Cu₄(SO₄)Te [P4/n, No. 85] | PET-MAD, harmonic, at constant volume, on a structure that the potential relaxed and DFT didn't | harmonic heat capacity at 298 K by a learned potential 196 J/(mol K)
Y₅Sc₃As₈ [R3̄m, No. 166] | r²SCAN | energy above hull 22 meV/atom | cohesive energy 5.19 eV/atom | states at Fermi level 0.08 per eV per atom | unenhanced Sommerfeld coefficient 3.0 mJ/(mol K²) | density 5.29 g/cm³
Tm₄RhIn [F4̄3m, No. 216] | r²SCAN | isochoric heat capacity (50 K) 82.8 J/(mol K) | isochoric heat capacity (100 K) 126.6 J/(mol K) | isochoric heat capacity (200 K) 143.4 J/(mol K) | isochoric heat capacity (298 K) 147.0 J/(mol K) | isochoric heat capacity (600 K) 148.8 J/(mol K) | isochoric heat capacity (1000 K) 149.4 J/(mol K)
Y2Ni2Ir2P3 [I-4m2] | r²SCAN | energy above hull 0.0 meV/atom | cohesive energy 5.80 eV/atom | states at Fermi level 0.41 per eV per atom | unenhanced Sommerfeld coefficient 8.73 mJ/(mol K²) | density 9.04 g/cm³ | formation energy with spin-orbit coupling -1.121 eV/atom
Ba₂In₂Sn₂As [C2/m, No. 12] | r²SCAN | energy above hull 116 meV/atom | cohesive energy 3.24 eV/atom | states at Fermi level 0.22 per eV per atom | unenhanced Sommerfeld coefficient 3.57 mJ/(mol K²) | density 5.88 g/cm³ | formation energy with spin-orbit coupling -0.636 eV/atom
orthorhombic lanthanum indium oxide (LaInO3) [Pnma, No. 62] | r²SCAN | volume at 300 K 14.22 Å³/atom | density at 300 K 7.05 g/cm³ | static bulk modulus 158 GPa | bulk modulus at 0 K 155 GPa | bulk modulus at 300 K 152 GPa | heat capacity at constant pressure at 300 K 105.5 J/(mol K); vs experiment: volume 13.97 Å³/atom (295 K, diffraction)
YSc₃ [P6₃/mmc, No. 194] | r²SCAN | energy above hull 23 meV/atom | cohesive energy 4.03 eV/atom | states at Fermi level 0.84 per eV per atom | unenhanced Sommerfeld coefficient 7.92 mJ/(mol K²) | density 3.43 g/cm³
HfRhIrIn [F-43m] | r²SCAN | energy above hull 38 meV/atom | cohesive energy 6.12 eV/atom | states at Fermi level 0.71 per eV per atom | unenhanced Sommerfeld coefficient 6.72 mJ/(mol K²) | density 14.5 g/cm³ | formation energy with spin-orbit coupling -0.785 eV/atom